At the LDA (VWN) level, shandite (Ni3Pb2S2) shows a calculated energy band gap of 0.00 eV.
According to PBEsol, LuN2 [Fm-3m] has an atomic volume of 12.3 Å³ per atom.
When LiBO2 (P21/c) is measured, the volume is 9.26 Å³/atom (diffraction). According to r2SCAN, LiBO2 [Pna21] has an atomic volume of 7.2 Å³ per atom.
At the r²SCAN+rVV10 level, Cs6AuSbTe [P-6] shows a volumetric mass density of 4.56 g cm⁻³, an energy relative to competing phases of 26 meV/atom and an atomisation energy per atom of 2.25 eV atom⁻¹.
At the r2SCAN level, the (11-20) surface of SrLa4Ti4O15 [P3c1] shows a surface energy per unit area of 1.22 J/m2.
At the PBE+D4 level, BeTe [F-43m] shows a conduction-band effective mass of 0.35 mₑ.
According to r²SCAN+U+rVV10, VO [Cmcm] has a largest site-resolved magnetic moment of 2.13 μ_B, a magnetization of 0.00 T and a lowest energy among non-FM spin configurations, referenced to FM of -442.4 meV per magnetic atom.
At the r²SCAN+rVV10 level, RbNa3Pt2C4 [P-3m1] shows a magnetization M of 0.00 μB per atom.
At the r2SCAN level, Cs2Au2CdAs2 [C2/m] shows a magnetization M of 0.00 μB per atom.
In experiments on GeO2 (argutite, P42/mnm), the density is 6.28 g/cm³ (from X-ray cell). In experiments on GeO2 (tetragonal, P42/mnm), the cohesive energy is 4.9919 eV per atom (0 K). At the r2SCAN level, GeO2 [Pa-3] shows a volumetric mass density of 6.72 g cm⁻³, an energy relative to competing phases of 238 meV/atom and an atomisation energy per atom of 4.77 eV atom⁻¹.
At the PET-OMat-S (machine-learned potential) level, MgZnSSe [P3m1] (-0.5% biaxial strain in the (0001) plane) shows an E_strained − E_unstrained of 0.358 meV/atom and an average in-plane normal stress (+ tensile, − compressive) of -0.496 GPa.
At the r²SCAN+rVV10 level, RbN4Br [I4/mmm] shows a heat of formation of -0.63 eV atom⁻¹.